DFT results

Ra3CaU2O9 (space group P-3m1) by r²SCAN+U -> magnetization M 0.00 μB per atom
rock salt vanadium nitride (space group Fm-3m, No. 225) by r²SCAN0 (remark: in its own antiferromagnetic order) -> magnetization M 0.00 μB per atom
Ba4Mn3O10 (space group Cmce, No. 64) by r²SCAN+U -> magnetization M 0.00 μB per atom
Sr8PdRh3O16 (space group I-4) by r2SCAN -> magnetization M 0.11 μB per atom
Mn2CuAs2O8(001) surface (space group P-1, No. 2), 6.2 Å thick film by r2SCAN -> magnetization M 0.85 μB per atom
Ca5Te4Se (space group I-4m2) by HSEsol -> magnetization M 0.00 μB per atom
Pb2Pt3O8 (space group R-3m) by r2SCAN -> magnetization M 0.00 μB per atom
Ce2BiI2 (space group R-3m, No. 166) by r²SCAN+rVV10 -> magnetization M 0.00 μB per atom
TiCoNiIr (space group Pmmm, No. 47) by r2SCAN -> magnetization M 0.38 μB per atom
quaternary Heusler MnFeCoGa (space group F-43m), -0.75% biaxial strain in the (001) plane by PBEsol -> magnetization M 0.76 μB per atom [lab value: unstrained MnFeCoGa (F-43m): saturation moment per atom = 0.8 μB (5 K, SQUID magnetometry)]
Cs2CeNp3O12 (space group R-3m, No. 166) by r2SCAN -> magnetization M 0.06 μB per atom
Cs3PoF8 (space group I-42m) by r2SCAN -> magnetization M 0.08 μB per atom
MnGeTe3 (space group R-3), spins ferromagnetic by LDA -> magnetization M 0.64 μB per atom
SrPdMnSiGe (space group C2, No. 5) by PBEsol -> magnetization M 0.59 μB per atom
AgHg3 (space group P-6m2, No. 187) by LDA -> magnetization M 0.00 μB per atom
CuZn9O10 (space group P1, No. 1) by r2SCAN (remark: the magnetic order is undecided) -> magnetization M 0.05 μB per atom
CrCoIrAl (space group F-43m, No. 216) by r2SCAN -> magnetization M 0.75 μB per atom
Ba3IrO7 (space group P4/mbm) by r2SCAN -> magnetization M 0.09 μB per atom
RbTl2Br4 (space group P2/m, No. 10) by r²SCAN+rVV10 -> magnetization M 0.00 μB per atom
Sc4Mg5Zr (space group P4/mmm, No. 123) by r2SCAN -> magnetization M 0.00 μB per atom
CrGe2O6 (space group I41md, No. 109) by r²SCAN+U (remark: the magnetic order is undecided) -> magnetization M 0.22 μB per atom
BaGdAgSeS2 (space group Cmcm, No. 63) by r²SCAN+rVV10 -> magnetization M 0.00 μB per atom
CuGa3O5 (space group P21/m, No. 11) by r²SCAN+U+rVV10 -> magnetization M 0.00 μB per atom
Ti6Pd5Sb (space group Cmmm, No. 65) by r2SCAN -> magnetization M 0.00 μB per atom
W2MoVTe8 (space group P3m1) by HSE06 -> magnetization M 0.08 μB per atom
Be5ZnAs2Se3 (space group Imm2, No. 44) by r²SCAN+rVV10 -> magnetization M 0.00 μB per atom
ScZn2Ga (space group Cm, No. 8) by r2SCAN -> magnetization M 0.00 μB per atom
D019 Fe3Ga, uniaxial [0001] strain of +2% by r2SCAN -> magnetization M 1.80 μB per atom
Y2Be3B6O15 (space group Cc) by r²SCAN+rVV10 -> magnetization M 0.00 μB per atom
CaPaNb2O8 (space group I-4, No. 82) by r2SCAN -> magnetization M 0.00 μB per atom
Ba2Cu(BO3)2 (space group C2/m, No. 12) by r2SCAN -> magnetization M 0.00 μB per atom
BaMnPF (space group P4/nmm, No. 129) by r²SCAN+rVV10 -> magnetization M 1.19 μB per atom